DFT results

Hf₃Ti₃CoTe₂ [P6̄2m] was studied in r2SCAN, where its interband ε2 (3 eV) equals 16 and its interband ε2 (5 eV) equals 8.1. BaMgRhIn₃ [Pmma] was studied in r2SCAN, where its electrons per atom (filled shells, Ba 5p) equals 5.9, its band centre from the Fermi level (filled shells, Ba 5p) equals -13.73 eV, its electrons per atom (filled shells, Rh 4d) equals 8.6, its band centre from the Fermi level (filled shells, Rh 4d) equals -2.08 eV, its electrons per atom (filled shells, In 5s) equals 1.3 and its band centre from the Fermi level (filled shells, In 5s) equals -5.31 eV. α-TiNBr was studied in r2SCAN+rVV10, where its energy above hull equals 0.0 meV/atom, its cohesive energy equals 5.37 eV/atom and its density equals 4.30 g/cm³. Within r2SCAN+U, Ce₃CmZr₄O₁₄ [R3̄m] is found to have a mean electron mass of 0.81 electron masses. SnNb₄Se₈ [C2/m] was studied in r2SCAN+rVV10, where its colour CIELAB (L*) equals 70, its colour CIELAB (a*) equals -1, its colour CIELAB (b*) equals -4 and its colour CIELAB (C*) equals 4. CaPtIrO₆ [P3̄1c] was studied in r2SCAN, where its vibrational free energy (50 K) equals 70 meV/atom, its vibrational free energy (100 K) equals 68 meV/atom, its vibrational free energy (200 K) equals 59 meV/atom, its vibrational free energy (298 K) equals 44 meV/atom, its vibrational free energy (600 K) equals -40 meV/atom and its vibrational free energy (1000 K) equals -206 meV/atom. CrVO₄-III was studied in PBEsol+DMFT at 600 K, paramagnetic, where its largest instantaneous local moment along one axis by DMFT equals 3.05 μB, its paramagnet's largest lasting local moment along one axis by DMFT equals 2.90 μB and its gap of the paramagnet by DMFT equals 2.09 eV. Measurements on it find an optical gap of 2.62 eV (from a Tauc plot for direct transitions, at room temperature, by optical absorption, on a pressed polycrystalline pellet). Na2NiPoO6 [P-31c] was studied in r2SCAN+U, where its net moment equals 0.00 μB per atom. RhPdO₂ delafossite ([112̄0] axis strained uniaxially by -3%) was studied in HSE06, where its lowest optical phonon at the zone centre (negative if imaginary) equals 152.8 cm⁻¹. Sr₃SbBr₃ [Pm3̄m] was studied in r2SCAN+rVV10, where its volume equals 37.3 Å³ per atom. zircon-type TbAsO₄ (for T = 300 K) was studied in r2SCAN, where its lattice thermal conductivity equals 11 W/(m K), its isotopically pure lattice thermal conductivity equals 11 W/(m K), its lattice thermal conductivity in 100 nm grains equals 6.9 W/(m K), its lattice thermal diffusivity equals 4.8 mm²/s, its isochoric heat capacity equals 2.31 MJ/(m³ K) and its heat capacity weighted anharmonic linewidth percent of frequency equals 1.3. Within r2SCAN, ordered Sn₀.₉Si₀.₁ [R3m] (remark: without LO-TO splitting) is found to have a top optical phonon of 324 cm⁻¹.